| crystal | space group | system | method | result | lab value |
|---|---|---|---|---|---|
| Ra₂HfSe₄ | I4/mmm | - | r2SCAN+rVV10 | energy offset between the first and second valence bands 0.00 eV | - |
| Sr₄Mg₃In | P4/mmm | - | DFT (r2SCAN) | compression modulus 23 GPa | - |
| Co₃Pt₂NiSi₃ | P3m1 | Bi substitutional on Si (next to 7 Co and 1 Pt), 1 in every 12 substituted | rVV10 | electronic DOS in a window of about ±0.4 eV centered on the Fermi energy 0.711 states/eV per atom | - |
| Ba₃SrGe₂O₈ | P3̄m1 | - | DFT (r2SCAN) | band gap pressure coefficient 77.8 meV/GPa; calculated ∂E_g/∂(ln V) -5.80 eV; calculated hydrostatic deformation potential of the lowest direct gap (dE/d ln V) -5.80 eV; bulk modulus B 74.5 GPa | - |
| NiSi2S5 | P-1 | - | r2SCAN+rVV10 | formation enthalpy -0.6 eV/atom | - |
| AgCuAlGaSe2Te2 | C2 | 1 + 1 superlattice | DFT (r2SCAN) | formation enthalpy -0.5 eV/atom | - |
| Rb₃CrF₆ | Fm3̄m | - | r2SCAN+U | Cr–F nearest-neighbor distance 1.91 Å; Rb–F nearest-neighbor distance 2.61 Å | - |
| Ir₂NbSi | Cmcm | - | DFT (r2SCAN) | unscreened Drude plasma energy 3.80 eV; smallest principal value of unscreened ħω_p 2.99 eV; energy of the lowest-lying plasmon 23.03 eV; opaque-surface solar absorptance α_sol 44 %; fraction of daylight transmitted by a 10-nm-thick film 15 %; width of the energy range where the principal components of Re ε differ in sign 0.01 eV | - |
| copper indium diselenide | P4̄m2 | - | N12 | calculated electronic band gap 0.0 eV | CuInSe2 (I-42d): band gap 1.06 eV |
| Ti₆Ni₅Zn | C2/m | - | DFT (r2SCAN) | mean Bader charge on titanium atoms 1.25 e; mean Bader charge on nickel atoms -1.34 e; mean Bader charge on zinc atoms -0.83 e | - |
| BaSc₂Si₃O₁₀ | P2₁/m | Zr substitutional on Sc | r2SCAN with HSE06 band edges | photoluminescence linewidth at room temperature for recombination of a valence-band hole with the defect in charge state 0 0.74 eV | - |
| Sc₃ZrAl₈ | R3m | - | DFT (r2SCAN) | N(E_F) 0.39 per eV per atom | - |
| Sc2MnSnC | P4/mmm | - | DFT (r2SCAN) | Sc 3d projected DOS at the Fermi level (states/eV per Sc atom) 0.28; Mn 3d projected DOS at the Fermi level (states/eV per Mn atom) 0.15; Sn 5s projected DOS at the Fermi level (states/eV per Sn atom) 0.007; Sn 5p projected DOS at the Fermi level (states/eV per Sn atom) 0.086; C 2p projected DOS at the Fermi level (states/eV per C atom) 0.033 | - |
| ScMgPt₂ | P4/mmm | - | DFT (r2SCAN) | plasma frequency 5.74 eV; r.m.s. Fermi speed 8.22 ×10⁵ m/s; figure of merit ρ_0λ 13.2 ×10⁻¹⁶ Ω m²; lowest plasma frequency ω_p 2.21 eV; highest plasma frequency ω_p in any direction 6.85 eV; electrical resistivity times electron mean free path (ρ·λ) for transport along the best axis 9.43 ×10⁻¹⁶ Ω m² | - |
| magnesium aluminate spinel | - | - | PET-MAD-S 1.6 (machine-learned potential) | V/N 9 A^3/atom | volume 9.87 Å³/atom (diffraction) |
| CeOs₂B₂ | Fddd | - | DFT (r2SCAN) | electric field gradient (EFG) V_zz at boron nuclei -1.22 ×10²¹ V/m²; EFG asymmetry (B) 0.79; absolute value of the nuclear quadrupole coupling constant of boron 1.20 MHz; B NQR frequency ν_NQR (highest line) 0.660 MHz | - |